DFT results

SrAg$_2$SiSeS$_3$ [P1] by DFT (r2SCAN) => electron DOS mass m$_{de}$ 0.29 m0, conduction-band effective DOS at room temperature 3.9e+18 cm^-3, energy of the next conduction band above the lowest one 1.40 eV, hole eff. mass 0.43 m0, hole DOS mass m$_{dh}$ 0.44 m0, VB effective density of states at room temperature 7.4e+18 cm^-3
Ta2Ir5Fe [Amm2] by MS1 => calculated E$_g$ 0.0 eV
thallium bismuth sulfide (TlBiS$_2$) [R$\bar{3}$m] by revPBE+D3 => volume per atom 26 A^3/atom; vs experimental value: volume 26.59 Å³/atom (295 K, diffraction)
Mo2RhPt [Pmmm] by DFT (LDA) => mean density of states in a window of roughly ±0.2 eV centred on E$_F$ 0.716 states/eV per atom, average Fermi velocity 4.411 10⁵ m/s
RhAgCu5Al [Pmm2] by SevenNet-l3i5 (machine-learned potential) => B$_0$ 147 GPa
monoclinic SnRhCa2O6 [P21/c, #14] by DFT (r2SCAN) => EFG V$_{zz}$ (Sn) -3.54 ×10²¹ V/m², asymmetry parameter of the electric field gradient at Sn 0.77
CoPdSe$_4$ [P2$_1$/c] by DFT (r2SCAN) => net magnetic moment μ 0.2 μB per atom
zirconium trichloride (ZrCl$_3$) [P6$_3$/mcm] by r²SCAN+rVV10 => lightness (L*) 61, a* 1, CIE b* 44, colour coordinate C* (CIELAB) 44
SrCu$_2$Si [Cmcm] by DFT (r2SCAN) => lightness (L*) 76, a* 4, CIE b* -2, colour coordinate C* (CIELAB) 5
Gd4C2Br3 [Pnma] by DFT (r2SCAN) => average interband ε₂ between 800 and 2500 nm 2.3
Y3MgAg4 [P4/mmm] by DFT (r2SCAN) => shear elastic modulus 22.2 GPa, Young's modulus of elasticity 60.1 GPa, Poisson's ratio 0.36, theoretical density 6.65 g cm⁻³, inverse volume compressibility 69.1 GPa, A^U 0.31
Y$_4$MgAl$_3$ [P4/mmm] by DFT (r2SCAN) => shear elastic modulus 40.1 GPa, Young's modulus of elasticity 98.7 GPa, Poisson's ratio 0.23, theoretical density 3.96 g cm⁻³, inverse volume compressibility 61.1 GPa, A^U 2.7
La3AgIn2Se8 [Cmc21] by DFT (r2SCAN) => B$_0$ 61 GPa
tetradymite-type Sb2Te2Se [R-3m], F on Se's site by DD-RSH-CAM (remark: further charges may be stable) => (0/+) donor level above the valence band 0.21 eV, (0/+) donor level below the conduction band 0.00 eV
film of cubic Dy$_2$O$_3$(110) on cubic GaSb(110) by r²SCAN+rVV10 => work per unit area to separate the interface into two free surfaces 0.58 J/m^2, closest atomic contact across the interface 1.88 angstrom, interface dipole barrier -1.32 eV
Cu$_2$P [Fm$\bar{3}$m] by SG4 => formation energy from the elements -0.1 eV per atom
ordered Hf$_{0.125}$Ti$_{0.875}$O$_2$ [P1], uniaxial [001] strain of -1% by evGW0@r²SCAN => calculated E$_g$ 4.2 eV
MgTaRu$_2$ [P4/mmm] by DFT (PBEsol) => wavenumber of the lowest-lying optical phonon at the Brillouin zone centre (negative if imaginary) 105.8 cm⁻¹
GaAlNAs [Pmn2$_1$] by hybrid DFT (HSE06) => mean density of states in a window of roughly ±0.2 eV centred on E$_F$ 0.029 states/eV per atom
hafnium (Hf) [P6$_3$/mmc] by DFT (r2SCAN) => bare intraband plasma frequency ħω_p 4.44 eV, minimum Drude plasma frequency over polarization directions 3.67 eV, lowest plasmon energy 17.10 eV, plasmonic FOM (−Re ε/Im ε) at 633 nm 0.35, solar absorptance of an opaque sample 40 %, T$_{lum}$ (film thickness 10 nm) 32 %
Sr2NbO3N [Cmcm], holes by HSE06 with spin–orbit coupling => highest power factor normalised by the relaxation time at room temperature 10 ×10¹⁰ W/(m K² s), highest power factor normalised by the relaxation time at 600 K 19 ×10¹⁰ W/(m K² s), highest power factor normalised by the relaxation time at 900 K 28 ×10¹⁰ W/(m K² s)
crystalline HfYN$_2$ on an a-Al$_2$O$_3$ substrate by r²SCAN with HSE06 band edges (remark: a learned potential made the glass; doubtful) => p-type Schottky barrier 5.264 eV
Zr$_2$RuPdBi$_2$ [I$\bar{4}$2d] by DFT (r2SCAN) => u$_{rms}$,∥c(Bi, 298 K) 0.070 angstrom, Bi RMS displacement ⊥ c at 298 K 0.071 angstrom
InSnCu$_2$ [P$\bar{6}$m2], 1/1 superlattice by hybrid DFT (HSE06) => calculated E$_g$ 0.0 eV